Calculated properties

- Br₄Cl₃FTl₈ (C2/m): r2SCAN+rVV10 Cl 3p orbital occupancy per atom 5.4, VBM-referenced center of mass of the occupied Cl 3p partial DOS -2.69 eV, F 2p orbital occupancy per atom 5.6, VBM-referenced center of mass of the occupied F 2p partial DOS -2.99 eV
- Ge₃S₈Sn (P1): PBEsol (remark: doubtful: two programs disagree under PBEsol) harmonic average of the effective mass of holes over crystal directions 1.329 m_e
- Pd₂SrZr (P4/mmm): rev-vdW-DF2 average DOS within approximately ±0.2 eV of the Fermi level 0.661 states/eV per atom
- Ag₂O₄Te (Fddd): r2SCAN average Bader volume of Ag 18.7 Å³, average Bader volume of Te 12.8 Å³, average Bader volume of O 14.4 Å³
- Al₈CoPd₂ (C2/m): r2SCAN resistivity × MFP, worst axis 21.9 ×10⁻¹⁶ Ω m²
- AgO₃Ta (R3̄c), Cl atom occupying an O lattice site, μi fixed by the host's decomposition phases: r2SCAN with HSE06 band edges (remark: further charges may be stable) defect formation energy of the 0 charge state for EF at the valence band edge 4.68 eV
- FeSi₂ (P4/mmm): r2SCAN intraband plasma frequency 2.78 eV, rms band velocity at the Fermi level 3.31 ×10⁵ m/s, product of electrical resistivity ρ and carrier mean free path λ 26.7 ×10⁻¹⁶ Ω m², lowest plasma frequency ωp 2.59 eV, plasma frequency along the direction where it is highest 3.11 eV, product of bulk resistivity and mean free path (ρ0λ) along the optimal axis 18.5 ×10⁻¹⁶ Ω m²
- In₅Sb (P6̄2m): r2SCAN density of electronic states at εF 0.53 per eV per atom
- calcite-type CFeO₃: HSE06+D3 (remark: D3 may have made this false) elastic constant C33 148 GPa, elastic constant C44 41.8 GPa, elastic constant C66 55.5 GPa; vs experiment: C33 = 125 GPa (by Brillouin spectroscopy), C44 = 41 GPa (by Brillouin spectroscopy), C66 = 59 GPa (give or take 3, by Brillouin spectroscopy)
- Fd3̄m HfMo₂(110)/Pnma YScO₃(100): r2SCAN+rVV10 (remark: this method failed a lab check: work of separation) work of interfacial separation 2.51 J m-2
- Fm3̄m Al(110)/P3̄m1 La₂O₂S(0001), fit 3: r2SCAN+rVV10 smallest cross-interface atomic separation 1.83 Å, interfacial dipole 1.97 eV
- CaCuIn5 (P4/mmm): r2SCAN density ρ 6.81 g/cm³, energy relative to the most stable decomposition products 33 meV/atom, cohesion energy 2.82 eV/atom, DOS at the Fermi level 0.38 per eV per atom